Calculated properties

Ni2GaSeS2 in P1, temperature: 600 K by r²SCAN -> cutoff frequency for 50% of the phonon heat transport 43 cm⁻¹, cutoff frequency for 90% of the phonon heat transport 120 cm⁻¹
ZrIr2 on c-BN(001) by r²SCAN -> interfacial energy 3.49 J/m^2
C20H14SSe in P-1 by r2SCAN+rVV10 -> mean Bader basin volume V_Bader of C 10.7 Å^3, mean Bader basin volume V_Bader of H 6.7 Å^3, mean Bader basin volume V_Bader of Se 30.4 Å^3, mean Bader basin volume V_Bader of S 27.4 Å^3
ErNiGa2 in Cmcm by r²SCAN -> energy width ΔE of the hyperbolic window 0.00 eV, interband ε2 averaged over 800–2500 nm 26
C6H6N2O3 in P-1 by r2SCAN+rVV10 -> modulus of rigidity (G) 7.6 GPa, elastic modulus (E) 20.0 GPa, Poisson's ratio 0.31, density ρ 1.61 g/cm³, hydrostatic bulk modulus 15.0 GPa, universal anisotropy factor AU 14
Ni8BP2 in C2/m by r²SCAN -> unscreened free-carrier plasma energy ħω_p 3.93 eV, smallest principal value of unscreened ħω_p 3.17 eV, lowest plasmon frequency 19.16 eV, −ε′/ε″ (633 nm) 0.06, solar absorptance of an opaque sample 43 %, visible transmittance T_vis at a film thickness of 10 nm 26 %
Y2Pt3PdCd2 in P3m1 by PBEsol -> single-crystal elastic constant C33 193.4 GPa, single-crystal elastic constant C44 38.31 GPa, ν_VRH 0.356, polycrystalline P-wave velocity 3.971 km s⁻¹, polycrystalline transverse sound velocity 1.880 km s⁻¹, elastic Debye temperature θD 233.8 K
gibbsite ATH in P2_1/c by r2SCAN+rVV10 -> number of 3p electrons per aluminum atom in filled states 0.7, VBM-referenced center of mass of the occupied Al 3p partial DOS -3.81 eV, number of 2p electrons per oxygen atom in filled states 5.1, VBM-referenced center of mass of the occupied O 2p partial DOS -2.67 eV, number of 1s electrons per hydrogen atom in filled states 0.3, VBM-referenced center of mass of the occupied H 1s partial DOS -5.54 eV
Y10Ge3Sb3 in P-62m, (0001) surface, ending in Y3Sb3 over 2 Y and, on the other side, ending in 2 Y over Y3Ge3 by r²SCAN -> avg. surface energy γs 1.01 J/m^2, tensile surface stress averaged over both faces and all in-plane directions 0.8 N/m
hexagonal perovskite Ba3LaRu2O9 by r²SCAN -> bulk modulus of elasticity 116 GPa
Ca3Pt6SiB2 in R-3m by r²SCAN -> elastic stiffness C11 263 GPa, elastic stiffness C12 90.8 GPa, elastic stiffness C13 92.4 GPa, elastic stiffness C33 262 GPa, elastic stiffness C44 50.5 GPa, elastic stiffness C14 -0.5 GPa
Y2Ti4O11 in C2/c, n-type carriers by HSE06+SOC (remark: The electrons are so heavy that they may hop rather than move in bands, which the calculation assumes) -> thermoelectric power (TEP) at 300 K with doping of 1e+18 per cubic centimetre -728 μV/K, thermoelectric power (TEP) at 300 K with doping of 1e+19 per cubic centimetre -530 μV/K, thermoelectric power (TEP) at 300 K with doping of 1e+20 per cubic centimetre -334 μV/K, thermoelectric power (TEP) at 300 K with doping of 1e+21 per cubic centimetre -152 μV/K
Rb4NpF10 in I4/m by r²SCAN -> E_above_hull 6 meV/atom, atomisation energy per atom 4.19 eV per atom, density ρ 4.20 g/cm³, spin-orbit-corrected formation energy per atom -3.131 eV per atom
BaCd2O3 in Pmmn, (110) slab by r²SCAN -> γ_surf 0.8 J/m^2
Zr3TiNi8 in Immm by EAM (force field) (remark: doubtful: it relaxed to a cell whose proportions differ from the given one's by over 8%) -> modulus of rigidity (Hill average) 47.20 GPa, VRH Young's modulus 126.9 GPa, frequency of the highest optical mode at Γ in the computed cell 294.1 cm⁻¹, mixing energy relative to TiNi2 and ZrNi2 in the I4/mmm structure -16.65 meV/atom, ν_VRH 0.344, polycrystalline P-wave velocity 4.957 km s⁻¹
Ti2Co2Ir2ZnIn in P-4m2 by r²SCAN -> enthalpy of formation -0.5 eV per atom
Sr4SnTe5 in I4/mmm, free holes by r2SCAN+SOC (remark: The undoped crystal's own electrons and holes change the coefficient by 10 μV/K or more up to 10¹⁸ per cm³ at 900 K, and the second set's often at heavier doping and lower temperature too. Those values hang on the gap, and on giving electrons and holes the same relaxation time. r2SCAN usually makes a gap too narrow. HSE06 gives these bands a gap of 1.07 eV) -> maximum PF/τ at 300 K 22 ×10¹⁰ W/(m K² s), maximum PF/τ at 600 K 34 ×10¹⁰ W/(m K² s), maximum PF/τ at 900 K 43 ×10¹⁰ W/(m K² s)
amorphous Ti40Al35C25 by r²SCAN (remark: a learned potential made the glass) -> cv (harmonic, 100 K) 0.273 J/g·K, cv (harmonic, 150 K) 0.423 J/g·K, cv (harmonic, 200 K) 0.524 J/g·K, cv (harmonic, 250 K) 0.592 J/g·K, cv (harmonic, 300 K) 0.639 J/g·K, cv (harmonic, 400 K) 0.695 J/g·K
TiNi14Si in P4/mmm by r²SCAN -> titanium 3d density of states at the Fermi energy per eV per titanium atom 0.41, nickel 3d density of states at the Fermi energy per eV per nickel atom 1.27, silicon 3p density of states at the Fermi energy per eV per silicon atom 0.31
SrAgSCl in P4/nmm, under uniaxial strain of -2.4% in the [001] direction by PBEsol -> elastic strain energy 1.678 meV/atom, longitudinal stress in uniaxial tension (+) or compression (−) -0.991 GPa
film of Ta2Si on Si(111) by r²SCAN -> interfacial energy 1.48 J/m^2
La4ZnIn3 in P4/mmm by r²SCAN -> mean Bader basin volume V_Bader of La 26.2 Å^3, mean Bader basin volume V_Bader of Zn 27.0 Å^3, mean Bader basin volume V_Bader of In 35.7 Å^3
YZr2N3 in I4/mmm by optB88-vdW -> enthalpy of formation -2.0 eV per atom
Zr2N2S in P6_3/mmc by HSE06 -> computed E_gap 1.4 eV [measured: Zr2N2S (P63/mmc): optical gap 2.9 eV (film, nanostructure, 99 nm, ellipsometry)]
La2PdZn7 in P-4m2 by r²SCAN -> energy width ΔE of the hyperbolic window 0.00 eV, interband ε2 averaged over 800–2500 nm 44
La2MgZnTe5 in Cmc2_1, F incorporated on the Te sublattice, 4a site (0, 0.29, 0.02), most favorable growth conditions for the defect by r2SCAN+rVV10 with HSE06 band edges (remark: further charges may be stable) -> formation energy in the +1 charge state with the Fermi level at the valence band maximum 0.48 eV, formation energy in the 0 charge state with the Fermi level at the valence band maximum 1.82 eV
Ir2AlSi in Fm-3m by LDA -> lowest q = 0 optical phonon frequency ν_opt (minus sign if imaginary) 121.9 cm⁻¹
WAlSi in Fdd2 by r²SCAN -> main component Vzz of the EFG tensor at Si -2.43 ×10²¹ V/m², quadrupole asymmetry parameter for silicon 0.46
SrNi4Sb2 in R-3m by r²SCAN -> energy width ΔE of the hyperbolic window 0.04 eV, interband ε2 averaged over 800–2500 nm 30
SrLa2WO7 in P2_1/c, n-type carriers by r2SCAN+SOC (remark: The electrons are so heavy that they may hop rather than move in bands, which the calculation assumes) -> maximum PF/τ at 900 K 7.9 ×10¹⁰ W/(m K² s)
Fe2CoNi8 in C2/m by r²SCAN -> max. atomic moment 3.07 Bohr magnetons, magnetic polarization J 1.30 T, absolute DOS spin polarization at EF 65 %, energy by which FM order is favored over the best competing order 46 meV per magnetic atom
La2Zr2O7 in C2/m, interstitial Zr by HSE06 -> charge-state transition level (+4/+3) referenced to the VBM 3.21 eV, charge-state transition level (+4/+3) under the CBM 2.43 eV, charge-state transition level (+3/+2) referenced to the VBM 3.90 eV, charge-state transition level (+3/+2) under the CBM 1.74 eV, charge-state transition level (+2/+1) referenced to the VBM 4.52 eV, charge-state transition level (+2/+1) under the CBM 1.11 eV